First-principles data

Na2SnGeI3Br3 (R3, no. 146) | r2SCAN, of the electrons alone, at long wavelengths | birefringence 0.002 | refractive index 2.253
MgCdSe2 (P-4m2) | HSEsol, of the electrons alone, at long wavelengths | birefringence 0.013 | refractive index 2.266
Sr2Ga2O5 (Pbca, no. 61) | r2SCANh, of the electrons alone, at long wavelengths | birefringence 0.010 | refractive index 1.797
Sr2La2O5 (Cmcm) | HSE06, of the electrons alone, at long wavelengths | birefringence 0.070 | refractive index 1.912
LiNb3O5F6 (C2/c, no. 15) | r2SCANh, of the electrons alone, at long wavelengths | birefringence 0.489 | refractive index 1.833
BIBO (BiB3O6) | r2SCAN, of the electrons alone, at long wavelengths | birefringence 0.166 | refractive index 1.819 [experiment: refractive index = 1.917 (single crystal, at 1064 nm, greatest principal value, 298 K)]
InAsO3 (Pnma, no. 62) | PBE0, of the electrons alone, at long wavelengths | birefringence 0.069 | refractive index 2.095
K7NaNb8O16F16 (P1, no. 1) | r2SCANh, of the electrons alone, at long wavelengths | birefringence 0.201 | refractive index 1.730
wolframite-type MgMoO4 | r2SCANh, of the electrons alone, at long wavelengths | birefringence 0.238 | refractive index 2.067 [experiment: MgMoO4 (C2/m): refractive index = 1.82 (powder, at 589 nm, least principal value, grain immersion in white light)]
CuGaTeSe (Cc, no. 9) | r2SCANh, of the electrons alone, at long wavelengths | birefringence 0.043 | refractive index 3.017
SrGa2O4 (P2_1/c, no. 14) | r2SCANh, of the electrons alone, at long wavelengths | birefringence 0.036 | refractive index 1.749
B3 AlSb | HSEsol, of the electrons alone, at long wavelengths | birefringence 0.000 | refractive index 3.159 [experiment: refractive index = 3.18]